Computed values

* Zn2SrF6 (space group P-31m, #162): r2SCAN density 4.34 g/cm³, energy above competing phases 12 meV/atom, cohesive energy 4.24 eV/atom
* GaAs, doped with 10^17.44 cm⁻³ Zn, grown at 600 °C with anion share 0.4 and 10^−4 bar of hydrogen, annealed at 600 °C: VASP (PBEsol) log10 of the holes per cm³ 17.40, acceptor level 0.0212 eV, supersaturation -0.864 eV
* rutile ZnF2 (space group P42/mnm), (110) surface, 10.2 Å film: PBE+D3(BJ) surface electron affinity 4.87 eV
* rock-salt lead(II) telluride: PBE bulk modulus 39 GPa; vs measured: bulk modulus = 41 GPa (rock-salt)
* Na3As-type lithium phosphide, +0.5% biaxial strain in the (11-20) plane: PET-OMat-S (machine-learned potential) energy relative to the unstrained cell 0.231 meV/atom, mean in-plane stress, positive in tension 0.505 GPa
* ordered Mg0.5Zn0.5O (space group R-3m, #166), +0.8% uniaxial strain along [1-100]: PET-OMAD-S (machine-learned potential) lowest optical phonon at the zone centre (negative if imaginary) 164.4 cm⁻¹
* Mn2FeAuTe4 (space group P2221): r2SCAN density 6.04 g/cm³, cohesive energy 3.25 eV/atom
* Na2LiGa3Te6 (space group I-42d): r2SCAN+rVV10 density 4.42 g/cm³, energy above competing phases 33 meV/atom, cohesive energy 3.01 eV/atom
* W3Ta2 (space group R-3m): optB86b-vdW volume 16.6 Å³ per atom
* ZnHgMg2Te4 (space group R3m, #160): PET-MAD-S 1.6 (machine-learned potential) formation energy -0.73 eV per atom
* CdY4S7 (space group Cm, #8): r2SCANh theoretical least direct gap 2.43 eV, density 4.25 g/cm³, energy above competing phases 39 meV/atom; vs measured: CdY4S7 (monoclinic, C2/m): density = 4.28 g/cm³ (calculated from X-ray cell)
* In5GaSe6 (space group Cm), sheet, 1 layer: PBE+D3(BJ) cleavage energy 0.30 J/m²
* Li2Sr2H5Cl (space group P4mm): r2SCAN volume 14.5 Å³ per atom
* CrB-type calcium monosilicide: PBEsol volume 23.0 Å³ per atom; vs measured: volume = 24.22 Å³/atom (diffraction)
* Mn3HF5 (space group Pmn21, #31): r2SCAN+U (remark: the magnetic order is undecided) largest atomic moment 4.09 μB, magnetisation 0.00 T, lead of parallel spins over the best other order -22 meV per magnetic atom
* CuRaSeF (space group P4/nmm, #129): r2SCAN+rVV10 volume 21.3 Å³ per atom
* NiSc4BN4 (space group P4/nmm): PBE density 4.61 g/cm³, energy above competing phases 18 meV/atom, cohesive energy 6.43 eV/atom, states at Fermi level 0.22 per eV per atom
* SnTiS2Se2 (space group C2/m, #12): optB88-vdW (remark: doubtful: it includes the strain energy of another functional's geometry) formation energy -0.85 eV per atom
* Cu2BeZn (space group P4/mmm), wavelength: 800, thickness: 10: PBE least plasma energy over polarisations 7.71 eV, reflectance at 800 nm 92 %, plasmonic quality −ε1/ε2 at 800 nm 3.51, lightness L* 89, redness a* 8, yellowness b* 35
* CuScS2 (space group P3m1, #156), -0.8% uniaxial strain along [0001]: PBEsol electron effective mass 0.68 electron masses
* Pb4AuNi3Zr4 (space group P-43m, #215): r2SCAN density 10.42 g/cm³, energy above competing phases 44 meV/atom, cohesive energy 4.72 eV/atom, states at Fermi level 0.28 per eV per atom
* GaCu2Sr2 (space group P-3m1, #164): r2SCAN formation energy -0.23 eV per atom
* GeS2 (space group P42/nmc): r2SCAN+D4 barrier to sliding 3.83 meV/Å², barrier to sliding, at the harder gap if there are two 3.83 meV/Å²
* Be5Fe (space group F-43m, #216): r2SCAN density 3.31 g/cm³, energy above competing phases 77 meV/atom, states at Fermi level 0.33 per eV per atom; vs measured: Be5Fe (phase not stated): density = 3.289 g/cm³ (X-ray density)
* BeHg2BiF7 (space group Pc, #7): HSE06 static dielectric constant 11.1
* rhombohedral lanthanum gallate (space group R-3c, #167), no spin: r2SCAN density 7.23 g/cm³, cohesive energy 6.02 eV/atom; vs measured: LaGaO3 (perovskite, Pnma): density = 7.208 g/cm³ (from unit-cell volume)
* PtSnS2Se2, Bi_Se in a sheet, 25% Bi: PBEsol (remark: doubtful) work function 5.70 eV
* HO-Si(NH)-O-Si-OCH3 dimer model with +1.5% imposed strain: VASP (PBE, initial state) N 1s shift -0.51 eV, Si 2p shift of the right atom 0.88 eV
* Heusler AlZrNi2: PBE volume 14.4 Å³ per atom
* TiMnCd2O6 (space group R3, #146): PBE largest atomic moment 2.42 μB, magnetisation 0.00 T, lead of parallel spins over the best other order -1 meV per magnetic atom
* ZrNb3C4 (space group Pmmm): WC density of states within about 0.2 eV of the Fermi level 0.365 states/eV per atom
* ZnNb2 (space group I4/mmm, #139), no spin: r2SCAN volume 16.7 Å³ per atom